Simulation summary

Task: estimate the DFT (r2SCAN) result for B2 PdCu.
Answer: average linear thermal expansion coefficient at 300 K 12.97 ppm/°C, Grüneisen coefficient at a temperature of 300 K 2.242, isobaric heat capacity Cp at T = 300 K 49.50 J/(mol K) and entropy S at T = 298.15 K 70.82 J/(mol K)

Q: What does DFT (PBEsol) give for zircon-type LuPO4 (I41/amd)?
A: The average linear thermal expansion coefficient at 300 K is 4.536 ppm/°C, the linear thermal expansivity normal to the c-axis at 300 K is 4.167 ppm/°C, the linear thermal expansion coefficient parallel to the c axis at 300 K is 5.274 ppm/°C, the Grüneisen coefficient at a temperature of 300 K is 0.860, the isobaric heat capacity Cp at T = 300 K is 100.98 J/(mol K) and the entropy S at T = 298.15 K is 99.42 J/(mol K).
When it is measured, the linear thermal expansion coefficient is 6.2 10⁻⁶/K (zircon, 293 to 1273 K, dilatometer), the linear thermal expansion coefficient is 6 10⁻⁶/K (in the basal plane, 298 to 1273 K, high-temperature powder XRD), the linear thermal expansion coefficient is 7.2 10⁻⁶/K (along c, 298 to 1273 K, high-temperature powder XRD), the heat capacity is 99.72 J/(mol K) (298.15 K, fit to adiabatic and drop calorimetry) and the standard entropy is 99.72 J/(mol K) (298.15 K, adiabatic calorimetry).

Q: What does DFT (LDA) give for Cd2TeSe (P-4m2)?
A: The average linear thermal expansion coefficient at 300 K is 3.798 ppm/°C, the Grüneisen coefficient at a temperature of 300 K is 0.442, the isobaric heat capacity Cp at T = 300 K is 96.80 J/(mol K) and the entropy S at T = 298.15 K is 178.08 J/(mol K).

Q: What does PET-OMAD-S (machine-learned potential) give for A15 Mo3Sn (Pm-3n)?
A: The average linear thermal expansion coefficient at 300 K is 6.661 ppm/°C, the Grüneisen coefficient at a temperature of 300 K is 1.875, the isobaric heat capacity Cp at T = 300 K is 94.12 J/(mol K) and the entropy S at T = 298.15 K is 118.96 J/(mol K).

Q: What does DFT (PBEsol) give for AlP (Cmc21)?
A: The average linear thermal expansion coefficient at 300 K is 2.324 ppm/°C, the Grüneisen coefficient at a temperature of 300 K is 0.361, the isobaric heat capacity Cp at T = 300 K is 41.32 J/(mol K) and the entropy S at T = 298.15 K is 43.04 J/(mol K).
In experiments on AlP (F-43m), the linear thermal expansion coefficient is 4.5 10⁻⁶/K (300 K), the heat capacity is 10 cal/(mol K) (298 K) and the standard entropy is 11.3 cal/(mol K) (298 K).

Q: What does DFT (PBEsol) give for zinc-blende GaSb (F-43m)?
A: The average linear thermal expansion coefficient at 300 K is 6.407 ppm/°C, the Grüneisen coefficient at a temperature of 300 K is 0.724, the isobaric heat capacity Cp at T = 300 K is 47.78 J/(mol K) and the entropy S at T = 298.15 K is 77.46 J/(mol K).
Experiment gives GaSb (F-43m) a linear thermal expansion coefficient of 6.9 10⁻⁶/K (zincblende, 300 K), a Grüneisen parameter of 0.75 (high-temperature value, thermal expansion), a heat capacity of 49.35 J/(mol K) (298 K) and a standard entropy of 75 J/(mol K) (zincblende, 298 K).

Task: estimate the DFT (r2SCAN) result for Co4Si3Ge5 (P-43m).
Answer: average linear thermal expansion coefficient at 300 K 11.82 ppm/°C, Grüneisen coefficient at a temperature of 300 K 1.929, isobaric heat capacity Cp at T = 300 K 281.0 J/(mol K) and entropy S at T = 298.15 K 330.4 J/(mol K)

Q: What does DFT (r2SCAN) give for fluorite-type CoSi2 (Fm-3m)?
A: The average linear thermal expansion coefficient at 300 K is 7.828 ppm/°C, the Grüneisen coefficient at a temperature of 300 K is 1.673, the isobaric heat capacity Cp at T = 300 K is 64.23 J/(mol K) and the entropy S at T = 298.15 K is 59.46 J/(mol K).
When CoSi2 (Fm-3m) is measured, the linear thermal expansion coefficient is 10.14 10⁻⁶/K, the heat capacity is 65.47 J/(mol K) (298.15 K) and the standard entropy is 15.3 cal/(mol K) (CaF2 type, 298 K).

Q: What does DFT (r2SCAN) give for hafnon (HfSiO4)?
A: The average linear thermal expansion coefficient at 300 K is 2.879 ppm/°C, the Grüneisen coefficient at a temperature of 300 K is 0.812, the isobaric heat capacity Cp at T = 300 K is 99.42 J/(mol K) and the entropy S at T = 298.15 K is 88.38 J/(mol K).
In experiments on it, the linear thermal expansion coefficient is 3.6 10⁻⁶/K (298 to 1573 K, XRD).

Q: What does DFT (LDA) give for zinc-blende CdSe (F-43m)?
A: The average linear thermal expansion coefficient at 300 K is 3.042 ppm/°C, the Grüneisen coefficient at a temperature of 300 K is 0.365, the isobaric heat capacity Cp at T = 300 K is 48.02 J/(mol K) and the entropy S at T = 298.15 K is 84.40 J/(mol K).
Experiment gives CdSe (P63mc) a linear thermal expansion coefficient of 3.8 10⁻⁶/K (300 K) and a heat capacity of 48.8 J/(mol K) (300 K). Experiment gives CdSe (hexagonal, P63mc) a standard entropy of 83.3 J/(mol K) (298 K).

Task: estimate the DFT (LDA) result for B1 RbCl.
Answer: average linear thermal expansion coefficient at 300 K 27.89 ppm/°C, Grüneisen coefficient at a temperature of 300 K 1.472, isobaric heat capacity Cp at T = 300 K 50.58 J/(mol K) and entropy S at T = 298.15 K 90.26 J/(mol K)
When it is measured, the linear thermal expansion coefficient is 36 10⁻⁶/K (293 K), the Grüneisen parameter is 0 (NaCl structure, thermodynamic, low temperature), the heat capacity is 52.38 J/(mol K) (298 K) and the standard entropy is 95.9 J/(mol K) (298.15 K, evaluated compilation).

Task: estimate the DFT (PBEsol) result for Sc4Cu3Ru (Im-3m).
Answer: average linear thermal expansion coefficient at 300 K 12.22 ppm/°C, Grüneisen coefficient at a temperature of 300 K 1.682, isobaric heat capacity Cp at T = 300 K 196.64 J/(mol K) and entropy S at T = 298.15 K 279.76 J/(mol K)

Task: estimate the DFT (PBEsol) result for Nb3Au (Pm-3n).
Answer: average linear thermal expansion coefficient at 300 K 7.534 ppm/°C, Grüneisen coefficient at a temperature of 300 K 1.909, isobaric heat capacity Cp at T = 300 K 100.56 J/(mol K) and entropy S at T = 298.15 K 149.84 J/(mol K)

Q: What does PET-OMAD-S (machine-learned potential) give for In4BiN3 (P-43m)?
A: The average linear thermal expansion coefficient at 300 K is 4.962 ppm/°C, the Grüneisen coefficient at a temperature of 300 K is 0.716, the isobaric heat capacity Cp at T = 300 K is 176.56 J/(mol K) and the entropy S at T = 298.15 K is 257.52 J/(mol K).

Task: estimate the PET-OMAD-S (machine-learned potential) result for In2Si2O7 (C2/m).
Answer: average linear thermal expansion coefficient at 300 K 2.596 ppm/°C, Grüneisen coefficient at a temperature of 300 K 0.509, isobaric heat capacity Cp at T = 300 K 190.4 J/(mol K) and entropy S at T = 298.15 K 190.9 J/(mol K)

Task: estimate the DFT (PBEsol) result for Ca2Mg3CdSb4 (Cm).
Answer: average linear thermal expansion coefficient at 300 K 14.17 ppm/°C, Grüneisen coefficient at a temperature of 300 K 1.288, isobaric heat capacity Cp at T = 300 K 242.1 J/(mol K) and entropy S at T = 298.15 K 383.8 J/(mol K)